DFT results

Within r²SCAN, Hf3GeN2 (P63/mmc) is found to have a rms displacement along one axis at 0 K (Hf) of 0.028 Å, a rms displacement along one axis at 0 K (Ge) of 0.045 Å and a rms displacement along one axis at 0 K (N) of 0.050 Å. BaSbAs (Pm, No. 6) was studied in r²SCAN+rVV10, where its net magnetic moment equals 0.00 μB/atom. marshite (copper(I) iodide) (geometry optimized at the r²SCAN+rVV10 level) was studied in LAK, where its computed band gap equals 1.97 eV. Experiment gives it a band gap of 3.1 eV (approximate value). Within HSE06, an Al dopant on a Mg site in ordered Mg₀.₂₅Cd₀.₅Zn₀.₂₅Te (I4̄, No. 82) is found to have a transition level above valence band (+1/0) of 2.12 eV and a transition level below conduction band (+1/0) of 0.02 eV. Within r²SCAN+rVV10, double perovskite Cs₂NaSmCl₆ (remark: has imaginary modes) is found to have a highest phonon frequency of 303 cm-1 and a highest longitudinal phonon frequency at gamma of 298 cm-1. Within r²SCAN, La₄RhPt₂ (C2/m, No. 12) is found to have a colour CIELAB (L*) of 73, a colour CIELAB (a*) of 1, a colour CIELAB (b*) of 2 and a colour CIELAB (C*) of 2. Within r²SCAN, FeRu2Ir3 (P21/m) is found to have a computed band gap with spin-orbit coupling of 0.00 eV. AlSiP (P3m1, No. 156) (-4.5% strain applied along the [0001] axis) was studied in PBEsol, where its computed band gap equals 0.52 eV. Ra₂LaRuO₆ (Fm3̄m, No. 225) was studied in r²SCAN, where its field gradient Vzz (Ra) equals 0.50 ×10²¹ V/m², its field gradient Vzz (La) equals -0.26 ×10²¹ V/m², its quadrupole coupling size (La) equals 1.28 MHz, its highest NQR line (La) equals 0.274 MHz and its field gradient Vzz (Ru) equals 0.029 ×10²¹ V/m². Within r²SCAN, CaY2In2 (P4/mbm) (remark: metallic, and in good metals electrons carry most of the heat) is found to have a bulk over shear modulus of 1.80, a longitudinal sound speed of 4.23 km/s, a transverse sound speed of 2.39 km/s, a mean sound speed of 2.66 km/s, a Debye temperature of 256 K and a minimum lattice thermal conductivity of 0.53 W/(m K). Within r²SCAN+U, Na₂FeTcF₈ (Cmmm, No. 65) is found to have a volume of 13.6 Å³/atom. CaY3In4 (R-3m) was studied in r²SCAN, where its mean interband ε2 from 800 to 2500 nm equals 27. Within PBEsol + spin-orbit coupling, ZrAgSn₂ (P4/nmm, No. 129) is found to have an electron phonon coupling lambda of 0.39, a three lowest branches share of lambda of 16 %, a superconducting temperature of 0.20 K, a superconducting temperature anisotropic of 0.25 K, a superconducting temperature by McMillan's formula of 0.23 K and a superconducting temperature by Allen and Dynes formula of 0.24 K. Within r²SCAN, the (0001) surface of NaSc₃Se₄ (R3̄m, No. 166) is found to have a work function of 1.46 eV. Ca₂PtAl₄Ge₂ (I4/mmm, No. 139) was studied in r²SCAN (remark: metallic, and in good metals electrons carry most of the heat), where its bulk over shear modulus equals 1.51, its longitudinal sound speed equals 5.42 km/s, its transverse sound speed equals 3.21 km/s, its mean sound speed equals 3.56 km/s, its Debye temperature equals 390 K and its minimum lattice thermal conductivity equals 0.90 W/(m K). NaNb2WO8 (P-1) was studied in r²SCAN+U, where its distance to the next valence band of its spin equals 1.60 eV. copper selenophosphate (P4̄3m, No. 215) was studied in r²SCAN+rVV10, where its computed band gap equals 0.00 eV. Experiment gives Cu3PSe4 (Pmn21) a band gap of 1.4 eV (powder, 295 K, diffuse reflectance). A missing La atom in La₃Au₃Bi₄ (I4̄3d, No. 220) (in the growth limit that most favours this defect) was studied in r²SCAN+rVV10 with HSE06 band edges, where its formation energy with Fermi level in mid gap equals 1.84 eV. Tl₂Pb₇ (P3̄1m, No. 162) was studied in r²SCAN, where its electrons per atom (filled shells, Pb 6p) equals 2.1 and its band centre from the Fermi level (filled shells, Pb 6p) equals -2.68 eV. Within r²SCAN, La2MgNi4Sn3 (P-4m2) is found to have a resistivity times mean free path along worst axis of 30.1 ×10⁻¹⁶ Ω m². Within HSE06, Au₂CdI₄ (P4̄2m, No. 111) is found to have a volume of 38.0 Å³/atom. Within r²SCAN+rVV10, C₄₀H₁₈F₁₀O₈ (P1̄, No. 2) is found to have a nearest neighbours (C–H) of 1.08 Å, a nearest neighbours (C–C) of 1.21 Å, a nearest neighbours (C–O) of 1.21 Å and a nearest neighbours (C–F) of 1.33 Å. Within r²SCAN, LaCo₂GeP (I4mm, No. 107) is found to have a volume of 16.3 Å³/atom. PtZn₂Al₆ (Immm, No. 71) was studied in r²SCAN, where its electrons per atom (filled shells, Pt 5d) equals 9.0, its band centre from the Fermi level (filled shells, Pt 5d) equals -4.75 eV, its electrons per atom (filled shells, Zn 3d) equals 9.9, its band centre from the Fermi level (filled shells, Zn 3d) equals -8.16 eV, its electrons per atom (filled shells, Al 3p) equals 2.3 and its band centre from the Fermi level (filled shells, Al 3p) equals -3.75 eV.